crystal; space group; case; measured; theory; cell volume per atom [Å³ per atom]
Sc7Co2Te2; Imm2; -; -; DFT-r2SCAN; 21
K2Zn2TeO6; C2/m; -; -; DFT-r2SCAN; 14
Na3La2HoSe6; C2/m; -; -; r2SCAN+rVV10; 27
IrAu2; No. 139; -; -; DFT-r2SCAN; 16
Cu2CaGeTe4; No. 121; -; -; PET-OMAD-S (machine-learned potential); 30
Ca2Lu3N4; R-3m; -; -; DFT-r2SCAN; 16
K3SiH7; No. 12; -; -; DFT-r2SCAN; 15
GdCdAsO; P4/nmm; -1.6% biaxial strain in the (001) plane; -; PET-OMat-S (machine-learned potential); 19
L10 AuCu; -; -2.4% uniaxial strain along [001]; unstrained AuCu (P4/mmm): volume 14.39 Å³/atom (diffraction); DFT-HSE06; 15
Mn3Co3Ga2; No. 47; -; -; DFT-r2SCAN; 13
CsHgVBr6; C2; -; -; r2SCAN+U+rVV10; 37
Ca3ScTe4; No. 65; -; -; r2SCAN+rVV10; 30
plutonium ditelluride; No. 129; -; -; r2SCAN+rVV10; 30
Bi8W7S14; No. 143; -; -; r2SCAN+rVV10; 25
SnPbHf2O6; No. 160; -; -; SevenNet-0 (machine-learned potential); 15
CuAu-I In0.5Al0.5As; -; -; -; DFT-HSE06; 26
Na2AsI5; No. 8; -; -; r2SCAN+rVV10; 39
β-aluminium titanate; -; +2% uniaxial strain along [001]; -; vdW-DF3-opt2; 10
InBi; P4/nmm; -; volume 29.88 Å³/atom (diffraction); r2SCAN+D3(BJ); 31
Na2MgGeTe4; No. 82; -; -; DFT-r2SCAN; 35
ordered Si0.5Ge0.1Sn0.4; No. 119; -; -; SCAN; 26
Sc3Ga; No. 194; -; -; SevenNet-0 (machine-learned potential); 21
La3Y3Zn3AlGa2; No. 44; -; -; DFT-PBEsol; 24
Ga2Se3; I-42d; -; Ga2Se3 (Cc): volume 24.56 Å³/atom (diffraction); DFT-HSE06; 25